With DFT (r2SCAN), we obtain for monoclinic LaCN$_{2}$Cl in P2$_{1}$/m a hole mass 5° off the a-axis of 2.0 mₑ, a hole effective mass along the b axis of 6.3 mₑ and a hole effective mass at 5° from the normal to the ab plane of 20 mₑ.

With DFT (r2SCAN), we obtain for orthorhombic WVHf in Imma a shear modulus G of 54 GPa and a Young modulus of 148 GPa.

Calculations on a neutral As-on-Si antisite in Ti2SiAs3 in P-4m2 (48-atom cell) with HSE12s yield a density of electronic states g(E) within roughly 0.4 eV on either side of the Fermi level of 0.274 states/eV per atom.

With PBEsol+DMFT, we obtain for RbFeGaF6 in P312 (+1.2% shear strain between [0001] and [1-100]) a max. long-lived d moment (PM state) of 3.925 μ_B and a largest instantaneous d-shell magnetic moment of 3.934 μ_B.

With DFT (r2SCAN), we obtain for WMoO6 in R3m a 5d orbital population per W atom (occupied states) of 3.0, a centroid of the occupied W 5d PDOS (E$_{VBM}$ = 0) of -4.31 eV, a 4d orbital population per Mo atom (occupied states) of 3.3, a centroid of the occupied Mo 4d PDOS (E$_{VBM}$ = 0) of -4.52 eV, a 2p orbital population per O atom (occupied states) of 4.7 and a centroid of the occupied O 2p PDOS (E$_{VBM}$ = 0) of -2.72 eV.

With r2SCAN with HSE06 band edges, we obtain for a substitutional phosphorus impurity at the arsenic site (PAs) in zinc-blende GaAs in F$\bar{4}$3m (in the growth that favours it most) a defect formation enthalpy with the Fermi energy at midgap of 0.05 eV.

With DFT (r2SCAN), we obtain for the (110) surface of Ag2P2O7 in C2/m (ending in 2 O over Ag) a local magnetic moment of the topmost Ag atoms of 0.35 μ_B.

Calculations on a substitutional iodine impurity at the selenium site (ISe) in triclinic Pd$_{5}$Se$_{2}$ in P$\bar{1}$ (1 in 8) with DFT (r2SCAN) yield a density of electronic states g(E) within roughly 0.4 eV on either side of the Fermi level of 0.599 states/eV per atom.

Calculations on CaYAgIn in F-43m with DFT (r2SCAN) yield an ε$_{2}$ at 3 eV excluding the intraband (Drude) term of 12 and an ε$_{2}$ at 5 eV excluding the intraband (Drude) term of 5.5.

With RPBE, we obtain for rhombohedral ZrHf$_{2}$C$_{2}$ (0001) in R$\bar{3}$m a RPBE ΔE$_{ads}$(*H) of -1.28 eV.

Calculations on phosphorus on the selenium site (PSe) in orthorhombic Ga$_{5}$P$_{3}$Se$_{3}$ in Pmm2 (site 2h at 0.5 0.34 0.73) with r2SCAN with HSE06 band edges (remark: further charges may be stable) yield a N$_{unpaired}$ (q = 0) of 1 and a N$_{unpaired}$ (q = -1) of 0.00.

Calculations on Na2SnS2F2 in C2/m with DFT (r2SCAN) yield a Sn–F nearest-neighbor distance of 2.11 Å, a Na–F nearest-neighbor distance of 2.27 Å and a Sn–S nearest-neighbor distance of 2.50 Å.

Calculations on orthorhombic IrTa in Pnma with PET-OMat-S (machine-learned potential) yield a lowest zone-centre optic mode frequency (negative when imaginary) of 86.16 cm^-1.

Calculations on monoclinic CdCu$_{2}$SiSe$_{2}$Te$_{2}$ in C2 (-3% uniaxial strain along [001], other dimensions held) with hybrid DFT (HSE06) yield a calculated direct band gap of 1.484 eV, a strain energy E$_{s}$ of 6.268 meV per atom and a uniaxial stress (tension positive) of -2.563 GPa.

Calculations on Ag4Sb in I4/m with DFT (r2SCAN) yield a ⟨q$_{Bader}$⟩(Ag) of 0.00 e and a ⟨q$_{Bader}$⟩(Sb) of -0.01 e.

With r2SCAN+rVV10, we obtain for NaAuI6 in P-1 a cell volume per atom of 40.5 A^3/atom.

Calculations on a substitutional chlorine impurity at the oxygen site (ClO) in monoclinic Ag$_{2}$PO$_{3}$F in C2/c (site 8f at 0.15 0.15 0.11) with r2SCAN with HSE06 band edges yield an E$_{ZPL}$ (hole capture, initial charge -1) of 1.73 eV, a Franck-Condon shift d$_{FC}$ for capture of a hole by a center of charge -1 of 0.54 eV, an average phonon energy ⟨ħω⟩ for hole trapping at a defect of charge -1 of 46 meV, a classical barrier ΔE$_{b}$ for non-radiative hole capture in the -1 charge state of 0.65 eV, a PL peak position for radiative hole capture by the -1 charge state of 1.19 eV and a free-to-bound emission linewidth at 300 K (hole capture in charge state -1) of 0.44 eV.

With DFT (r2SCAN), we obtain for monoclinic sodium yttrium pyrophosphate in P2_1 (remark: signs depend on the cell's orientation) a linear EO (Pockels) coefficient r$_{63}$ of 0.06 pm/V and a linear EO (Pockels) coefficient r$_{52}$ of 0.03 pm/V.

Calculations on monoclinic CrCuSrS$_{3}$ in P2$_{1}$/m (spins 90° spiral) with DFT (LDA) yield a maximum spin magnetic moment on a single atom of 2.751 μ_B and a relative energy (ferromagnetic start = 0) of 41.43 meV per Cr atom.

Calculations on Cs3ReO5 in Cmcm with DFT (r2SCAN) yield a cell volume per atom of 21.7 A^3/atom.

Experiment gives OsSe2 (Pa-3) a volume of 17.52 Å³/atom (diffraction). With DFT (r2SCAN), we obtain for cubic OsSe$_{2}$ in Pa$\bar{3}$ a cell volume per atom of 17.8 A^3/atom.

With r2SCAN+rVV10 with HSE06 band edges, we obtain for the trigonal Nd$_{2}$O$_{2}$Se(0001)/hexagonal WSe$_{2}$(0001) heterointerface (remark: 4f levels left out) a valence band offset of the film with respect to the substrate of 0.00507 eV and a conduction band offset of the film with respect to the substrate of 1.57 eV.

Calculations on tetragonal ordered ZnS$_{0.5}$Se$_{0.5}$ in I$\bar{4}$2d (-0.5% biaxial strain in the (110) plane) with MACE-MPA-0 (machine-learned potential) yield a lowest zone-centre optic mode frequency (negative when imaginary) of 74.27 cm^-1.

Calculations on an interstitial carbon atom ($\mathrm{C_{i}}$) in non-crystalline La$_{18.18}$Si$_{18.18}$O$_{63.64}$ (at.%) (mean over sites, Fermi level at the valence band's top, against graphite) with DFT (r2SCAN) (remark: the same calculation in HSE06 failed its lab check; a learned potential made the glass) yield a formation energy in charge state +4 of -4.11 eV, a formation energy in charge state +3 of -1.59 eV, a formation energy in charge state +2 of -1.06 eV, a formation energy in charge state +1 of 1.76 eV, a formation energy in charge state 0 of 4.40 eV and a formation energy in charge state -1 of 7.09 eV.